Simulation summary

cubic lanthanum chloride (Fm3̄m) by HSEsol → calculated lowest direct bandgap 4.122 eV; vs observed: LaCl3 (P63/m): optical gap = 6.53 eV (10 K, luminescence excitation spectrum)